Simulation summary

DFT-r2SCAN gives FeGe2 [Fm-3m] a Bader volume averaged over Fe sites of 12.4 Å^3 and a Bader volume averaged over Ge sites of 18.0 Å^3. DFT-HSE06 predicts that Ga2In2PdSr [#36] has a calculated energy gap of 0.0 eV. r²SCAN+rVV10 gives a-B54N46 (2.716 g/cm3) (remark: a learned potential made the glass) a harmonic specific heat at 500 K of 1.36 kJ/(kg K) and a harmonic specific heat at 600 K of 1.52 kJ/(kg K). MVS predicts that AuAlF6 [#148] (remark: doubtful: a missing or small moment may come from starting with too little spin, or none) has an average DOS within approximately ±0.2 eV of the Fermi level of 1.293 states/eV per atom. SevenNet-l3i5 (machine-learned potential) predicts that RhIrScMg [#216] has a formation enthalpy of -0.8 eV atom⁻¹. QSGW gives CdCl2 [#166] (at the r2SCAN+rVV10 geometry) a calculated smallest direct gap of 7.09 eV. Measurements on CdCl2 (R-3m) find a band gap of 6.4 eV (single crystal, near-normal-incidence reflectance). r²SCAN+D3(BJ) gives a nanosheet of Ca2SCl2 [#166] (layer count 3) a cleavage energy of 0.2 J/m2. PET-OMat-S (machine-learned potential) gives Cu2Au9Mn [#123] an elastic constant C44 of 31.17 GPa, a Poisson's ratio from the Hill-averaged bulk and shear moduli of 0.422, a v_L (polycrystal) of 3.162 km s⁻¹, an isotropic aggregate V_S of 1.159 km s⁻¹ and a θ_D from the mean sound velocity of 153.1 K. r²SCAN+rVV10 predicts that SrAgNa2Br5 [#36] has a Bader volume averaged over Na sites of 10.1 Å^3, a Bader volume averaged over Ag sites of 24.0 Å^3, a Bader volume averaged over Sr sites of 19.4 Å^3 and a Bader volume averaged over Br sites of 40.9 Å^3. DFT-r2SCAN gives Pd6CuSb2 [C2/m] a mean atomic volume of 16 A^3/atom. DFT-r2SCAN gives Au2Sr [#74] a √⟨u²⟩ per Cartesian component for Sr at 298 K of 0.112 Å and a √⟨u²⟩ per Cartesian component for Au at 298 K of 0.124 Å. DFT-r2SCAN predicts that ZrSiC2 [#156] (remark: doubtful) has an electron effective mass m* of 0.26 m_e. HSE06 + SOC predicts that p-type conduction in VOF3 [#14] (remark: The holes are so heavy that they may hop rather than move in bands, which the calculation assumes) has a thermopower S with 1e+18 carriers/cm³ at 600 K of 869 μV K⁻¹, a thermopower S with 1e+19 carriers/cm³ at 600 K of 670 μV K⁻¹, a thermopower S with 1e+20 carriers/cm³ at 600 K of 472 μV K⁻¹ and a thermopower S with 1e+21 carriers/cm³ at 600 K of 273 μV K⁻¹. r²SCAN+U predicts that Cu3TlRb4F12 [#229] has a mean atomic volume of 15 A^3/atom. r²SCAN + SOC gives conduction electrons in huntite-type HoAl3B4O12 a thermopower S with 1e+18 carriers/cm³ at 900 K of -782 μV K⁻¹, a thermopower S with 1e+19 carriers/cm³ at 900 K of -583 μV K⁻¹, a thermopower S with 1e+20 carriers/cm³ at 900 K of -384 μV K⁻¹ and a thermopower S with 1e+21 carriers/cm³ at 900 K of -182 μV K⁻¹. r²SCAN + SOC predicts that ZnSbO2Cl [#11] has an energy separation of the spin-split valence bands of 0.00 meV, a valence-band spin-splitting coefficient α of 0.00 eV Å, a SOC-induced conduction-band spin splitting of 0.00 meV and a conduction-band spin-splitting constant α of 0.00 eV Å. DFT-r2SCAN predicts that VNb3S6 [#182] has a G-modulus of 75.3 GPa, a Young's modulus of 180 GPa, a Poisson ratio of 0.19, a crystal density of 4.87 g/cm³, a bulk modulus B of 97.1 GPa and an elastic anisotropy (universal index) of 0.06. r²SCAN+rVV10 and PBEsol+U gives CrSbS3 [#62] a high-frequency dielectric constant ε_∞ of 12.6, an ionic dielectric constant of 19.2, an index of refraction (n) of 3.55, a Δn of 0.206, a sub-bandgap reflectance of 0.314 and a clamped-ion polarisability of 19.3 Å³ per formula unit. DFT-r2SCAN gives AuMnY2C [#123] a D(E_F) with spin-orbit interaction of 0.32 per eV per atom. DFT-r2SCAN predicts that NiCoNb4 [#124] has a mean interband ε″ (800–2500 nm) of 63. DFT-r2SCAN predicts that PaCrBa2S6 [#14] has a mean Bader effective charge Q_B of Ba of 1.54 e, a mean Bader effective charge Q_B of Cr of 1.45 e, a mean Bader effective charge Q_B of Pa of 2.29 e and a mean Bader effective charge Q_B of S of -1.14 e. DFT-r2SCAN predicts that Zn4IrMg [#191] has a spectral width of the hyperbolic regime of 0.00 eV and a mean interband ε″ (800–2500 nm) of 31. BEEF-vdW predicts that the (0 0 1) facet of YbCsI3 [#62] (8.3 Å thick film) (remark: 4f levels left out) has a surface ionization energy of 6.2 eV. PET-OMAD-S (machine-learned potential) predicts that ordered Al0.5In0.5N [#31] has a θ_D from the mean sound velocity of 549.2 K. DFT-r2SCAN predicts that ZrSr3O5 [#12] has a mean atomic volume of 16 A^3/atom. r²SCAN + SOC gives conduction electrons in Ba3SeS2 [#164] a maximum PF/τ at room temperature of 11 ×10¹⁰ W/(m K² s), a maximum PF/τ at 600 K of 29 ×10¹⁰ W/(m K² s) and a maximum PF/τ at 900 K of 53 ×10¹⁰ W/(m K² s). DFT-r2SCAN predicts that Li9NS3 [Pm-3m] has an energy above the hull (EAH) of 6 meV/atom, a cohesive energy (E_coh) of 3.32 eV atom⁻¹ and a crystal density of 1.74 g/cm³. DFT-r2SCAN predicts that Rh2CaO4 [#62] has a mean atomic volume of 11 A^3/atom. Measurements on it find a volume of 10.48 Å³/atom (diffraction). DFT-r2SCAN gives AlInCu2S4 [#121] (remark: signs depend on the cell's orientation) a second-order NLO tensor element d14 of 5.82 pm/V. DFT-r2SCAN gives SnGe9 [I-4m2] an a-axis lattice constant of 4.077 Å and a c of 28.87 Å. DFT-PBEsol gives ordered Ba0.5Sr1.5Zn [#99] (+2% [001] uniaxial strain, lateral dimensions fixed) a lowest zone-center optical phonon frequency (negative if imaginary) of 30.38 cm^-1. DFT-r2SCAN gives Ba2SbO4 [#139] a plasma energy ħω_p of 2.99 eV, a square root of the mean-square Fermi velocity of 7.98 ×10⁵ m/s, a λ × ρ_0 of 43.7 ×10⁻¹⁶ Ω m², a minimum unscreened plasma frequency of 0.20 eV, a plasma frequency along the direction where it is highest of 3.66 eV and a ρλ product along the best axis of 29.2 ×10⁻¹⁶ Ω m².